Computed values

MACE-MPA-0 (machine-learned potential) gives HfScAu8Zn2 (P-1) (at 4.5 GPa) a lowest zone-centre optic mode frequency (negative when imaginary) of 42.95 cm-1.
r2SCAN+rVV10 gives InHf2AsTe2 (#164) a computed E_gap of 0.0 eV.
optB88-vdW predicts that TaRuRhAl (#119) (remark: doubtful: it includes the strain energy of another functional's geometry) has a formation energy from the elements of -0.7 eV/atom.
HSE06 predicts that IrPt (#123) (remark: doubtful) has an average band velocity magnitude at EF of 5.148 10⁵ m/s.
HSE06 gives InGa3PSb2As (#25) (-3% strain along the [001] axis, no transverse cell relaxation) a lowest zone-centre optic mode frequency (negative when imaginary) of 57.93 cm-1.
PET-MAD-S 1.6 (machine-learned potential) gives BVO4 (#141) a volume of 8 Å³ per atom.
r2SCAN with HSE06 band edges gives a silver interstitial in w-AlN an ε(3+/2+) − Ev of 0.11 eV, an Ec − ε(3+/2+) of 5.49 eV, an ε(2+/+) − Ev of 1.22 eV, an Ec − ε(2+/+) of 4.38 eV, an ε(+/0) − Ev of 4.37 eV and an Ec − ε(+/0) of 1.23 eV.
r2SCAN shifted to the HSE06 gap gives Cs3NaOs2O9 (#194) an E_onset (direct absorption, α = 10/μm) of 0.99 eV and a limiting efficiency of a 0.5-micrometre-thick solar cell based on the direct absorption spectrum of 22.2 %.
r2SCAN gives La2Cu4AgGe3 (P-4m2) a volume of 18 Å³ per atom.
r2SCAN gives Eu3YV4O16 (#21) a magnetic moment per atom of 0.8 μB per atom.
HSE06 gives Nb2AuAl (I4/mmm) a volume of 17 Å³ per atom.
TPSS predicts that a neutral manganese-on-strontium antisite in SrB2MnO6 (#148) (40-site supercell) has a net magnetic moment of the simulation cell (spin only) of 17 μ_B and a largest on-site spin moment of 4.535 μ_B.
r2SCAN+U predicts that NiB4O7 (Cmcm) (at 300 K) has a third-order anharmonic force in classically sampled thermal configurations as a percent of the harmonic force of 10, a four-phonon share of heat-carrying phonon scattering in per cent of 2 and a coherence contribution to lattice thermal conductivity in percent of 2.
As measured, Mn2SiO4 (Pnma) has a bulk modulus of 128 GPa (300 K, isothermal, isotropic average). r2SCAN predicts that Mn2SiO4 (Pnma) has a bulk modulus B0 of 129 GPa.
r2SCAN predicts that the K2MgS2(130) surface (#72) has an E_surf of 0.3 J m-2.
r2SCAN gives YbCN2 (Pnma) an energy above hull (E_hull) of 9 meV per atom, an atomisation energy per atom of 5.76 eV/atom, a volumetric mass density of 6.43 g cm⁻³ and a DFT+SOC formation energy of -0.939 eV/atom.
r2SCAN gives La2B5 (#15) a bulk modulus B0 of 104 GPa.
r2SCAN gives Y31RuAg32 (#229) an elastic shear modulus of 25 GPa and a Young modulus of 67 GPa.
r2SCAN gives the LiMnSe2(111) surface (#122) an E_surf of 0.4 J m-2.
r2SCAN gives Sc2Co2Ge2C (C2/m) a density of electronic states at εF of 0.54 per eV per atom.
r2SCAN gives the Y6Co2Zn(011) surface (#71) (terminated by a half-occupied layer of Zn, with Y beneath) an E_surf of 1.1 J m-2.
r2SCAN + spin-orbit coupling predicts that mobile holes (h⁺) in Ba2ZrTiN4 (#99) (remark: The undoped crystal's own electrons and holes change the coefficient by 10 μV/K or more up to 10¹⁸ per cm³ at 900 K, and the second set's often at heavier doping and lower temperature too. Those values hang on the gap, and on giving electrons and holes the same relaxation time. r2SCAN usually makes a gap too narrow. HSE06 gives these bands a gap of 1.86 eV) has a (PF/τ)_max (300 K) of 22 ×10¹⁰ W/(m K² s), a (PF/τ)_max (600 K) of 60 ×10¹⁰ W/(m K² s) and a (PF/τ)_max (900 K) of 91 ×10¹⁰ W/(m K² s).
r2SCAN predicts that BaAu3Ga4 (P4/mmm) has an elastic shear modulus of 22.9 GPa, a Young modulus of 62.1 GPa, a Poisson coefficient of 0.36, a volumetric mass density of 9.70 g cm⁻³, an inverse volume compressibility of 72.7 GPa and a Ranganathan–Ostoja-Starzewski anisotropy index of 0.84.
r2SCAN predicts that MgNb2Rh3Bi3 (#9) has an average Bader charge of Mg of 1.61 e, an average Bader charge of Nb of 1.28 e, an average Bader charge of Rh of -1.20 e and an average Bader charge of Bi of -0.19 e.
r2SCAN with HSE06 band edges gives an aluminum atom occupying a titanium lattice site in TiSnO4 (#8) (at (0, 0, 0), Wyckoff 2a) a zero-phonon energy for electron capture at a centre of charge 0 of 2.89 eV, a lattice relaxation energy for electron capture by the 0 charge state of 1.17 eV, an average phonon energy for electron capture in charge state 0 of 56 meV, a lower bound on the HR factor for electron capture at charge 0 of 20.9, a classical barrier for electron capture by multiphonon emission at a center of charge 0 of 0.63 eV and a photoluminescence peak energy for radiative recombination of a conduction-band electron with the defect in charge state 0 of 1.72 eV.
PBEsol gives CoNi3 (#44) an a of 2.448 Å, a unit-cell edge length b of 8.008 Å, a lattice constant c of 4.250 Å, a volumetric mass density of 9.370 g cm⁻³, a mean nearest-neighbour distance of 2.444 Å and a minimum nearest-neighbour distance of 2.443 Å.
When CuGaO2 (Pna21) is measured, the band gap is 1.47 eV (powder, diffuse reflectance absorption edge). HISS predicts that 3R-CuGaO2 has a computed minimum direct energy gap of 4.646 eV.
PBEsol gives LiCrSe2 (#166) (remark: doubtful) a reciprocal of the direction-averaged inverse hole effective mass of 1.618 m_0.
r2SCAN predicts that CaMg4S5 (#12) (at a temperature of 600 K) has a median mean free path of heat carriers of 6.8 nm, a κ-weighted median phonon speed of 3.6 km s⁻¹ and a median phonon scattering time for heat-carrying modes of 1.8 ps.
Experimentally, Au (Fm-3m) has a bulk modulus of 165 GPa (typical value). MS2 gives face-centered cubic Au a bulk modulus B0 of 177 GPa.
r2SCAN predicts that CePd2Zn3 (P6/mmm) has a Ce 5d projected DOS at the Fermi level (states/eV per Ce atom) of 1.37, a Ce 4f projected DOS at the Fermi level (states/eV per Ce atom) of 0.82, a Pd 4d projected DOS at the Fermi level (states/eV per Pd atom) of 0.22 and a Zn 3d projected DOS at the Fermi level (states/eV per Zn atom) of 0.013.
r2SCAN+rVV10 gives In7GaP8 (#216) a formation energy from the elements of -0.4 eV/atom.